According to r²SCAN, TiNbVW (F-43m) (-1.5% biaxial strain in the (001) plane) has a lowest zone-center optical phonon frequency (negative if imaginary) of 157.9 cm⁻¹. At the PET-OMat-S (machine-learned potential) level, VFePtPd (I-4m2) shows a lowest zone-center optical phonon frequency (negative if imaginary) of 118.2 cm⁻¹. According to PET-OMat-S (machine-learned potential), MgCaTe2 (P4/mmm) has a lowest zone-center optical phonon frequency (negative if imaginary) of 42.50 cm⁻¹. According to HSE, Sc4RuPd2Zn (R-3m) has a lowest zone-center optical phonon frequency (negative if imaginary) of 91.14 cm⁻¹. At the GGA-PBEsol level, Ge3N4 (P31c) (ε_biax = +3.6% in the (11-20) plane, all other strains zero) shows a lowest zone-center optical phonon frequency (negative if imaginary) of 117.7 cm⁻¹, a one-third of the trace of the high-frequency dielectric tensor of 5.625 and a static refractive index n(0) averaged over directions of 2.372. Measurements on unstrained Ge3N4 (Fd-3m) find a refractive index of 2.4 (Brillouin scattering combined with laser ultrasonics). At the SevenNet-0 (machine-learned potential) level, La4SiSbS2 (Imma) shows a lowest zone-center optical phonon frequency (negative if imaginary) of 41.88 cm⁻¹. According to GGA-PBEsol, HgZn7S4Se4 (P3m1) has a lowest zone-center optical phonon frequency (negative if imaginary) of 17.61 cm⁻¹. According to HSEsol, MgCdPt2In2 (P-4m2) has a lowest zone-center optical phonon frequency (negative if imaginary) of 75.47 cm⁻¹. According to HSE, VAu4 (I4/mmm) has a lowest zone-center optical phonon frequency (negative if imaginary) of 46.03 cm⁻¹. At the GGA-PBEsol level, cubic antiperovskite Sr3SiO (Pm-3m) shows a lowest zone-center optical phonon frequency (negative if imaginary) of 69.98 cm⁻¹. At the vdW-DF2 level, Cs2AuF (R-3m) shows a lowest zone-center optical phonon frequency (negative if imaginary) of 49.28 cm⁻¹. At the HSE level, LaAu2Sn2 (P21/m) shows a lowest zone-center optical phonon frequency (negative if imaginary) of 23.09 cm⁻¹. According to vdW-DF-C09, Zn3Se2Te (I-4m2) has a lowest zone-center optical phonon frequency (negative if imaginary) of 43.40 cm⁻¹. According to PET-OMAD-S+D3(BJ) (machine-learned potential), B2GaAl2N5 (I-4m2) has a lowest zone-center optical phonon frequency (negative if imaginary) of 159.9 cm⁻¹. At the GGA-PBEsol level, CdLuNO (Pmma) shows a lowest zone-center optical phonon frequency (negative if imaginary) of 55.25 cm⁻¹. At the r²SCAN level, Ga2Al2N3P (P3m1) (+0.8% biaxial strain parallel to (0001)) shows a lowest zone-center optical phonon frequency (negative if imaginary) of 79.86 cm⁻¹. At the HISS level, WRh2Cu (I4/mmm) shows a lowest zone-center optical phonon frequency (negative if imaginary) of 139.9 cm⁻¹. According to r²SCAN, CaSn2 (P-3m1) (ε_[11-20] = +4.5%, uniaxial) has a lowest zone-center optical phonon frequency (negative if imaginary) of 125.2 cm⁻¹. At the HSE level, Tl2HSBr (P4mm) shows a lowest zone-center optical phonon frequency (negative if imaginary) of -72.81 cm⁻¹. At the MEAM (force field) level, CoPd5 (P-62m) (ε_biax = +2.25% in the (10-10) plane, all other strains zero) shows a lowest zone-center optical phonon frequency (negative if imaginary) of 97.18 cm⁻¹. At the r²SCAN level, ZnAs (Pbca) (at a pressure of 4 GPa) shows a lowest zone-center optical phonon frequency (negative if imaginary) of 55.38 cm⁻¹, an orientation-averaged phonon thermal conductivity at 300 K of 4.252 W/(m·K) and a directionally averaged lattice thermal conductivity at 300 K without isotope scattering of 4.278 W/(m·K). Experiment gives ZnAs (Pbca) at ambient pressure a thermal conductivity of 2 W/(m K) (295 K, total conductivity measured at 2-400 K). At the GGA-PBEsol level, VWMoSi6 (Fmm2) shows a lowest zone-center optical phonon frequency (negative if imaginary) of 147.4 cm⁻¹, a dimensionless electron–phonon coupling λ_el-ph of 0.189 and a mean free path of electrons at 300 K of 10.77 nm. According to GGA-PBEsol, InGa5Sb6 (R3) (+2% biaxial strain in the (0001) plane, other dimensions held) has a lowest zone-center optical phonon frequency (negative if imaginary) of 36.50 cm⁻¹. According to r²SCAN, NiAlSb (F-43m) has a lowest zone-center optical phonon frequency (negative if imaginary) of 206.1 cm⁻¹. According to PET-MAD-S 1.6 (machine-learned potential), Sn5Pb4Si3 (P3m1) (on the lattice of Sn5Ge4Si3) has a lowest zone-center optical phonon frequency (negative if imaginary) of -31.30 cm⁻¹. At the LDA level, GeSi7 (Cm) (-2.4% biaxial strain in the (001) plane) shows a lowest zone-center optical phonon frequency (negative if imaginary) of 84.93 cm⁻¹. According to PET-OMat-S (machine-learned potential), CsKNa2Se2 (P4mm) has a lowest zone-center optical phonon frequency (negative if imaginary) of 57.24 cm⁻¹. According to r²SCAN, NiAlGe (F-43m) has a lowest zone-center optical phonon frequency (negative if imaginary) of 212.0 cm⁻¹. At the r²SCAN level, B3AlSb4 (Pm) shows a lowest zone-center optical phonon frequency (negative if imaginary) of 18.30 cm⁻¹. According to HSE06+D3(BJ), In3Ga5Se5S3 (P3m1) (at a pressure of 1 GPa) has a lowest zone-center optical phonon frequency (negative if imaginary) of 17.85 cm⁻¹. According to MACE-MPA-0 (machine-learned potential), Ag3H2F (Immm) (at a pressure of 1.5 GPa) has a lowest zone-center optical phonon frequency (negative if imaginary) of -53.44 cm⁻¹. According to r²SCAN, MoP (Cmcm) (lattice fixed to that of CrP) has a lowest zone-center optical phonon frequency (negative if imaginary) of 174.5 cm⁻¹.